First-principles data

| Formula | Symmetry | Method | Result | observed |
|---|---|---|---|---|
| KZnP | R-3m | hybrid DFT (HSE06) | calculated E_g (direct) 1.26 eV | - |
| MgGa2S4 (magnesium gallium sulfide) | No. 164 | optB86b-vdW | calculated E_g (direct) 1.12 eV | - |
| Na2S2O6 | No. 43 | hybrid DFT (HSE06) | calculated E_g (direct) 7.30 eV | - |
| Na2CuBe3P3 | Cmcm | r²SCAN+rVV10 | calculated E_g (direct) 1.47 eV | - |
| CuSCN | P63mc | r²SCAN+rVV10 | calculated E_g (direct) 2.63 eV | CuSCN (rhombohedral beta-CuSCN, R3m): smallest direct gap = 3.84 eV (film, UV-vis absorption) |
| Na2Ta2O5F2 | No. 109 | hybrid DFT (HSE06) | calculated E_g (direct) 5.55 eV; calculated band-gap energy (incl. SOC) 5.18 eV | - |
| InPaO4 (indium protactinium oxide) | No. 141 | hybrid DFT (HSE06) | calculated E_g (direct) 3.91 eV | - |
| CdZnSi2Sb4 | No. 82 | hybrid DFT (HSE06) | calculated E_g (direct) 1.05 eV; calculated band-gap energy (incl. SOC) 0.85 eV | - |
| InAl3Se6 (indium aluminum selenide) | No. 7 | hybrid DFT (HSE06) | calculated E_g (direct) 2.37 eV | - |
| Li4Sr3Ge2N6 | C2/m | hybrid DFT (HSE06) | calculated E_g (direct) 3.63 eV | - |
| SrCaAl4Se8 (strontium calcium aluminum selenide) | No. 89 | DFT (r2SCAN) | calculated E_g (direct) 3.48 eV | - |
| Tl2Cd3Te4 (thallium cadmium telluride) | No. 164 | hybrid DFT (HSE06) | calculated E_g (direct) 1.11 eV | - |